DFT results

- ScHfNi in P4/nmm, no. 129: PBEsol+DMFT electronic specific-heat coefficient γ 6.696 mJ/(mol K²)
- Ca2Pt5Si2 in P4/mmm, no. 123: r2SCAN meta-GGA ΔE_hull 77 meV atom⁻¹, cohesive energy per atom 5.62 eV/atom, density of states at the Fermi level 0.33 per eV per atom, band-structure Sommerfeld coefficient γ_band 7.02 mJ/(mol K²), mass density 12 g/cm^3, spin-orbit-corrected formation energy per atom -0.932 eV/atom
- half-Heusler NbIrSn: GGA-PBEsol minimum optical phonon frequency ω_min at the Γ point (imaginary modes negative) 190.6 cm⁻¹, mean linear thermal expansivity at 300 K 5.788 ppm/°C, mean Gruneisen parameter ⟨γ⟩ (300 K) 1.653, constant-pressure heat capacity at 300 K 71.19 J/(mol K), standard entropy at 298.15 K 98.13 J/(mol K)
- LaFeSi2 in Cmcm, no. 63: r2SCAN meta-GGA C_v(50 K) 20.0 J/(mol K), C_v(100 K) 51.6 J/(mol K), C_v(200 K) 80.8 J/(mol K), C_v(298 K) 90.4 J/(mol K), C_v(600 K) 97.2 J/(mol K), C_v(1000 K) 98.8 J/(mol K)
- Sc4MgZn in P4/mmm: r2SCAN meta-GGA ΔE_hull 26 meV atom⁻¹, cohesive energy per atom 3.35 eV/atom, density of states at the Fermi level 0.70 per eV per atom, band-structure Sommerfeld coefficient γ_band 9.84 mJ/(mol K²), mass density 3.32 g/cm^3
- La4Ir2Se in R-3m, no. 166: r²SCAN+rVV10 ΔE_hull 27 meV atom⁻¹, cohesive energy per atom 6.10 eV/atom, density of states at the Fermi level 0.31 per eV per atom, band-structure Sommerfeld coefficient γ_band 5.18 mJ/(mol K²), mass density 8.07 g/cm^3, spin-orbit-corrected formation energy per atom -1.099 eV/atom
- NaRuO3 in R-3c: PBEsol+DMFT electronic specific-heat coefficient γ 26.820 mJ/(mol K²)
- La3CoSi3 in P-1, no. 2: r2SCAN meta-GGA ΔE_hull 64 meV atom⁻¹, cohesive energy per atom 5.03 eV/atom, density of states at the Fermi level 0.51 per eV per atom, band-structure Sommerfeld coefficient γ_band 8.40 mJ/(mol K²), mass density 5.71 g/cm^3
- Cr13Mn3 in Amm2, no. 38: r2SCAN meta-GGA ΔE_hull 24 meV atom⁻¹, cohesive energy per atom 3.41 eV/atom, density of states at the Fermi level 0.40 per eV per atom, band-structure Sommerfeld coefficient γ_band 15.2 mJ/(mol K²), mass density 6.53 g/cm^3
- Rh3Ir2Cu in P4/mmm, no. 123: r2SCAN meta-GGA ΔE_hull 31 meV atom⁻¹, cohesive energy per atom 5.73 eV/atom, density of states at the Fermi level 1.03 per eV per atom, band-structure Sommerfeld coefficient γ_band 14.58 mJ/(mol K²), mass density 15.44 g/cm^3, spin-orbit-corrected formation energy per atom -0.001 eV/atom
- Co2AlGa2 in P-3m1, no. 164: PBEsol+DMFT electronic specific-heat coefficient γ 15.595 mJ/(mol K²)
- Y2PdTe in Cmcm, no. 63: r²SCAN+rVV10 ΔE_hull 39 meV atom⁻¹, cohesive energy per atom 5.11 eV/atom, density of states at the Fermi level 0.71 per eV per atom, band-structure Sommerfeld coefficient γ_band 6.72 mJ/(mol K²), mass density 6.66 g/cm^3, spin-orbit-corrected formation energy per atom -1.198 eV/atom
- CaMg2Pd2 in I4/mmm, no. 139: r2SCAN meta-GGA ΔE_hull 74 meV atom⁻¹, cohesive energy per atom 3.31 eV/atom, density of states at the Fermi level 0.34 per eV per atom, band-structure Sommerfeld coefficient γ_band 4.00 mJ/(mol K²), mass density 4.81 g/cm^3
- CoNbSe4 in Pmn21, no. 31: r²SCAN+rVV10 ΔE_hull 10 meV atom⁻¹, cohesive energy per atom 4.44 eV/atom, density of states at the Fermi level 0.19 per eV per atom, band-structure Sommerfeld coefficient γ_band 2.64 mJ/(mol K²), mass density 6.25 g/cm^3
- Rb2Ni3S4 in Fmmm: r2SCAN meta-GGA vib. entropy (50 K) 39.6 J/(mol K), vib. entropy (100 K) 103.5 J/(mol K), vib. entropy (200 K) 211.5 J/(mol K), vib. entropy (298 K) 288.9 J/(mol K), vib. entropy (600 K) 438.3 J/(mol K), vib. entropy (1000 K) 550.8 J/(mol K)
- Y2AgSi2 in P4/mbm, no. 127: r2SCAN meta-GGA ΔE_hull 38 meV atom⁻¹, cohesive energy per atom 4.80 eV/atom, density of states at the Fermi level 0.50 per eV per atom, band-structure Sommerfeld coefficient γ_band 5.90 mJ/(mol K²), mass density 5.44 g/cm^3
- Zr2VN2 in C2/m, (110) surface, 8.2 Å film: PBEsol+DMFT electronic specific-heat coefficient γ 9.615 mJ/(mol K²)
- Ti4SnSiC2 in P-6m2, no. 187: r2SCAN meta-GGA ΔE_hull 48 meV atom⁻¹, cohesive energy per atom 6.06 eV/atom, density of states at the Fermi level 0.41 per eV per atom, band-structure Sommerfeld coefficient γ_band 7.68 mJ/(mol K²), mass density 5.42 g/cm^3, spin-orbit-corrected formation energy per atom -0.820 eV/atom
- AgBi4S7 in Cm, no. 8: r²SCAN+rVV10 ΔE_hull 46 meV atom⁻¹, cohesive energy per atom 3.26 eV/atom, density of states at the Fermi level 0.36 per eV per atom, band-structure Sommerfeld coefficient γ_band 10.1 mJ/(mol K²), mass density 6.61 g/cm^3, spin-orbit-corrected formation energy per atom -0.246 eV/atom
- V5MnNi4 in P4/mmm, no. 123: PBEsol+DMFT electronic specific-heat coefficient γ 53.38 mJ/(mol K²)
- CoAl2 in Fm-3m: PBEsol+DMFT at 600 K with a fixed double counting magnetic-ion share of the DMFT DOS at the gap edge where that share is smaller (0 if gapless or if a wide band sets the gap) 0.00 %, electronic heat capacity coefficient by DMFT 5.4 mJ/(mol K²)
- Mn6CoNi in P4/mmm, no. 123: r2SCAN meta-GGA ΔE_hull 66 meV atom⁻¹, cohesive energy per atom 3.69 eV/atom, density of states at the Fermi level 0.37 per eV per atom, band-structure Sommerfeld coefficient γ_band 6.96 mJ/(mol K²), mass density 7.30 g/cm^3
- Ta4AlC2 in Cmcm, no. 63: r2SCAN meta-GGA ΔE_hull 113 meV atom⁻¹, cohesive energy per atom 7.76 eV/atom, density of states at the Fermi level 0.35 per eV per atom, band-structure Sommerfeld coefficient γ_band 5.74 mJ/(mol K²), mass density 13.33 g/cm^3, spin-orbit-corrected formation energy per atom -0.534 eV/atom
- Y4Fe4Co12B3C in P-6m2, no. 187: r2SCAN meta-GGA ΔE_hull 106 meV atom⁻¹, cohesive energy per atom 5.13 eV/atom, density of states at the Fermi level 0.81 per eV per atom, band-structure Sommerfeld coefficient γ_band 46.1 mJ/(mol K²), mass density 7.38 g/cm^3
- Mg2AuZn in P4/mmm, no. 123: r2SCAN meta-GGA ΔE_hull 57 meV atom⁻¹, cohesive energy per atom 2.43 eV/atom, density of states at the Fermi level 0.29 per eV per atom, band-structure Sommerfeld coefficient γ_band 2.72 mJ/(mol K²), mass density 7.41 g/cm^3, spin-orbit-corrected formation energy per atom -0.358 eV/atom
- La3Pd4Sn7 in C2/m, no. 12: r2SCAN meta-GGA ΔE_hull 31 meV atom⁻¹, cohesive energy per atom 4.42 eV/atom, density of states at the Fermi level 0.49 per eV per atom, band-structure Sommerfeld coefficient γ_band 16.2 mJ/(mol K²), mass density 8.38 g/cm^3, spin-orbit-corrected formation energy per atom -0.778 eV/atom
- Mn2RhPt9 in P4/mmm, no. 123: r2SCAN meta-GGA ΔE_hull 10 meV atom⁻¹, cohesive energy per atom 5.60 eV/atom, density of states at the Fermi level 0.97 per eV per atom, band-structure Sommerfeld coefficient γ_band 27.4 mJ/(mol K²), mass density 18.19 g/cm^3, spin-orbit-corrected formation energy per atom -0.332 eV/atom
- Sc5Pd4Si6 in Immm, no. 71: r2SCAN meta-GGA volume V at T = 300 K 16.79 Å3/atom, crystal density (300 K) 5.40 g/cm^3, static bulk modulus B_0 130 GPa, modulus of hydrostatic compression at a temperature of 0 K 127 GPa, modulus of hydrostatic compression at a temperature of 300 K 125 GPa, isobaric heat capacity at 300 K 344 J/(mol K) [experiment: volume = 16.50 Å³/atom (293 K, diffraction)]
- LaIrSn5 in P4/mmm: r2SCAN meta-GGA ΔE_hull 112 meV atom⁻¹, cohesive energy per atom 4.28 eV/atom, density of states at the Fermi level 0.51 per eV per atom, band-structure Sommerfeld coefficient γ_band 8.47 mJ/(mol K²), mass density 8.83 g/cm^3, spin-orbit-corrected formation energy per atom -0.362 eV/atom
- CoRuGa2 in P4/mmm, no. 123: r2SCAN meta-GGA ΔE_hull 57 meV atom⁻¹, cohesive energy per atom 4.45 eV/atom, density of states at the Fermi level 0.29 per eV per atom, band-structure Sommerfeld coefficient γ_band 2.72 mJ/(mol K²), mass density 9.77 g/cm^3
- CaRu4B4 in P42/n, no. 86: r2SCAN meta-GGA ΔE_hull 18 meV atom⁻¹, cohesive energy per atom 6.19 eV/atom, density of states at the Fermi level 0.81 per eV per atom, band-structure Sommerfeld coefficient γ_band 17.10 mJ/(mol K²), mass density 7.30 g/cm^3
- A15 Mo3Sn in Pm-3n: PBEsol+DMFT electronic specific-heat coefficient γ 6.532 mJ/(mol K²)